Simulation summary

r2SCAN meta-GGA run on LiSrCaMg2AlN4 [C2/m] finished: theoretical lowest direct bandgap = 2.84 eV
HSE06 hybrid DFT run on RbCaZnBr5 [C2/c] finished: theoretical lowest direct bandgap = 5.10 eV, theoretical SOC-corrected band gap = 4.96 eV, theoretical lowest direct energy gap with spin–orbit effects = 4.96 eV
HSE06 hybrid DFT run on Zr3Ru4Sn [R-3m] finished: theoretical lowest direct bandgap = 0.49 eV, theoretical SOC-corrected band gap = 0.47 eV, theoretical lowest direct energy gap with spin–orbit effects = 0.47 eV
HSE06 hybrid DFT run on C8H8O3 [Cc] finished: theoretical lowest direct bandgap = 4.20 eV, theoretical SOC-corrected band gap = 4.20 eV
HSE06 hybrid DFT run on Fr4TcO5 [I4] finished: theoretical lowest direct bandgap = 2.06 eV
HSE06 hybrid DFT run on Zn6Ga11Al3Ge6N26 [P3] finished: theoretical lowest direct bandgap = 2.87 eV, theoretical SOC-corrected band gap = 2.87 eV
HSE06 hybrid DFT run on Rb3NaPbO4 [P21/c] finished: theoretical lowest direct bandgap = 3.15 eV, theoretical SOC-corrected band gap = 3.15 eV, theoretical lowest direct energy gap with spin–orbit effects = 3.15 eV
r2SCAN+rVV10 run on RbLuTe2 [P6_3/mmc] finished: theoretical lowest direct bandgap = 2.48 eV, theoretical SOC-corrected band gap = 1.35 eV
HSE06 hybrid DFT run on CuCo2Fe3(PO4)6 [R3] finished: theoretical lowest direct bandgap = 1.77 eV
HSE06 hybrid DFT run on CsKHgCl4 [P2_1/m] finished: theoretical lowest direct bandgap = 4.17 eV, theoretical SOC-corrected band gap = 4.15 eV, theoretical lowest direct energy gap with spin–orbit effects = 4.15 eV
r2SCAN+rVV10 run on C17H14O3 [P-1] finished: theoretical lowest direct bandgap = 2.24 eV
HSE06 hybrid DFT run on K4OBr2 [I4/mmm] finished: theoretical lowest direct bandgap = 2.20 eV, theoretical SOC-corrected band gap = 2.19 eV
DFT (PBEsol) run on YPtSbO6 [P312] finished: theoretical lowest direct bandgap = 2.42 eV
G0W0@HSE06 run on rock-salt RbF [Fm-3m], using the r²SCAN-relaxed structure finished: theoretical lowest direct bandgap = 10.52 eV [measured: band gap = 10.0 eV (cubic NaCl)]
HSE06 hybrid DFT run on FeBeSi [Pnma] finished: theoretical lowest direct bandgap = 1.61 eV
HSE06 hybrid DFT run on RbAu [F-43m] finished: theoretical lowest direct bandgap = 3.41 eV, theoretical SOC-corrected band gap = 3.33 eV
HSE06 hybrid DFT run on AgF2 [I2_12_12_1] finished: theoretical lowest direct bandgap = 2.75 eV [measured: AgF2 (alpha-AgF2, Pbca): band gap = 2.2 eV (ceramic, spectroscopic ellipsometry)]
HSE06 hybrid DFT run on CuSbOS [P4/nmm] finished: theoretical lowest direct bandgap = 1.46 eV, theoretical SOC-corrected band gap = 1.00 eV, theoretical lowest direct energy gap with spin–orbit effects = 1.41 eV
HSE06 hybrid DFT run on Y3RuO6 [R-3] finished: theoretical lowest direct bandgap = 2.21 eV
QSGW run on scheelite-type PbWO4 [I4_1/a], using the r²SCAN-relaxed structure finished: theoretical lowest direct bandgap = 5.91 eV [measured: band gap = 3.9 eV (scheelite)]
HSE06 hybrid DFT run on Sr3Ga4O9 [P-1] finished: theoretical lowest direct bandgap = 4.69 eV, theoretical SOC-corrected band gap = 4.64 eV
HSE06 hybrid DFT run on As4O6 [Fd-3m] finished: theoretical lowest direct bandgap = 5.47 eV, mass per unit volume = 3.29 g/cm³, formation energy with respect to competing phases = -105 meV atom⁻¹ [measured: band gap = 4.0 eV (senarmontite type), density = 3.865 g/cm³ (cubic)]
r2SCAN meta-GGA run on Ag2ScAlO4 [P-3m1] finished: theoretical lowest direct bandgap = 2.80 eV
HSE06 hybrid DFT run on TlMoH2Br8 [P-1] finished: theoretical lowest direct bandgap = 1.07 eV
HSE06 hybrid DFT run on C11H17F3N2O2 [P-1] finished: theoretical lowest direct bandgap = 4.06 eV, theoretical SOC-corrected band gap = 4.04 eV
HSEsol run on rock-salt TbN (remark: 4f levels left out) finished: theoretical lowest direct bandgap = 1.00 eV
HSE06 hybrid DFT run on Ca2AlRuO6 [C2/m] finished: theoretical lowest direct bandgap = 2.54 eV
r2SCAN meta-GGA run on Na5Er4Si4O16F [I-4] (remark: 4f levels left out) finished: theoretical lowest direct bandgap = 5.78 eV
HSE06 hybrid DFT run on NbVO4 [P2_1/c] finished: theoretical lowest direct bandgap = 2.61 eV
HSE06 hybrid DFT run on RbVSbI6 [P312] finished: theoretical lowest direct bandgap = 2.84 eV, theoretical SOC-corrected band gap = 2.50 eV
B3LYP run on baddeleyite-type TaON finished: theoretical lowest direct bandgap = 3.79 eV, theoretical SOC-corrected band gap = 3.55 eV, mass per unit volume = 10.71 g/cm³, formation energy with respect to competing phases = 31 meV atom⁻¹ [measured: smallest direct gap = 2.67 eV (powder, optical), band gap = 2.5 eV]
r2SCAN+U run on Fe2MoO6 [P2_1/c] finished: theoretical lowest direct bandgap = 2.58 eV